| Compound | Symmetry | Case | Method | Result | experiment |
|---|---|---|---|---|---|
| LN-type ZnSnO3 | - | Sn–Zn antisite pair, charge: 0 | DFT (r2SCAN) | antisite pair formation energy (nearby sites) 0.50 eV | - |
| Mg3MoN4 | Pmn2_1, No. 31 | hole transport | HSE06 + SOC | peak thermoelectric power factor per relaxation time at room temperature 19 ×10¹⁰ W/(m K² s); peak thermoelectric power factor per relaxation time at 600 K 35 ×10¹⁰ W/(m K² s); peak thermoelectric power factor per relaxation time at 900 K 41 ×10¹⁰ W/(m K² s) | - |
| Mg2PdIn | P4/mmm, No. 123 | - | DFT (r2SCAN) | Tc with μ* = 0.10 0.00 K; Tc with μ* = 0.16 0.00 K | - |
| calciotantite (CaTa4O11) | - | single point on the r2SCAN geometry | G₀W₀@HSE06 | theoretical band gap 5.9 eV | band gap = 4.5 eV (optical transmission) |
| BiCrUO6 | P-31c, No. 163 | - | r2SCAN+U shifted to the HSE06 gap | refractive index perpendicular to the c axis at 589 nm 2.43; refractive index along the c axis at 589 nm 2.31 | - |
| K2SrMnBr6 | P2_1/c, No. 14 | - | r2SCAN+U+rVV10 | atomic volume 32 Å^3/atom | - |
| Sn(SeO3)2 | Pa-3, No. 205 | - | DFT (r2SCAN) | phonon cut-off frequency ν_max 876 cm⁻¹; DOS-weighted average phonon frequency ω_av 376 cm⁻¹; T_D derived from the average phonon frequency 721 K; largest phonon DOS gap 121 cm⁻¹; zero-point vibrational energy (ZPVE) 69.9 meV per atom; c_V(298 K) 0.446 J g⁻¹ K⁻¹ | - |
| Hg2SO4 | P2/c, No. 13 | - | r2SCAN+rVV10 | C46 1.4 GPa | - |
| ScIn2F5 | C2/c | - | r2SCAN shifted to the HSE06 gap | refractive index at 24° from [001] at a wavelength of 589 nm 1.87; n(589 nm) at 58° from the a axis 1.96; b-axis refractive index at 589 nm 2.27 | - |
| C3H14AgClN6OS3 | P-1 | - | r2SCAN+rVV10 | dE_g/dP -25.7 meV/GPa; theoretical ∂E_g/∂(ln V) 0.39 eV; theoretical volume deformation potential of the minimum direct band gap 0.47 eV; bulk modulus 15.0 GPa | - |
| Ba5SeS4 | Immm, No. 71 | - | r2SCAN + SOC | spin splitting ΔE_VB 0.00 meV; VB spin-splitting coefficient α 0.00 eV Å; conduction-band spin splitting Δ_c 0.00 meV; spin-splitting coefficient α_CB 0.00 eV Å | - |
| Sn4SbTe5 | I4/m, No. 87 | Mössbauer hyperfine parameters of 119Sn | r2SCAN+rVV10 | Sn isomer shift δ (vs. CaSnO3 or SnO2) 3.41 mm/s; Sn Mössbauer ΔE_Q 0.18 mm/s; EFG V_zz (Sn) -2.05 ×10²¹ V/m²; η_Q(Sn) 0.72 | - |
| orthorhombic Sc2Te3 (001)/orthorhombic SiSe2 (010) junction | - | - | r2SCAN+rVV10 | work of separation W_sep 0.209 J/m²; shortest film–substrate distance 2.92 Å; interfacial dipole shift 0.564 eV | - |
| rock-salt CsBr | Fm-3m, No. 225 | - | r2SCAN+rVV10 | ΔE_f -2.0 eV atom⁻¹ | CsBr (CsCl type, Pm-3m): formation enthalpy = -94.3 kcal/mol, or -2.04 eV/atom (298 K) |
| KCrW2O8 | P-3m1, No. 164 | - | r2SCAN+U | θ_CW -11 K | - |
| Sr2CaO3 | P-3m1, No. 164 | iron atom occupying a calcium lattice site (Fe_Ca) | r2SCAN with HSE06 band edges | 0–0 transition energy for hole capture starting from charge state 0 2.61 eV; relaxation energy E_rel (hole capture, initial charge 0) 1.16 eV; average phonon energy for hole capture in charge state 0 41 meV; S (Huang–Rhys, lower bound) for h⁺ capture at q = 0 28.2; emission peak energy for radiative hole capture in charge state 0 1.45 eV | - |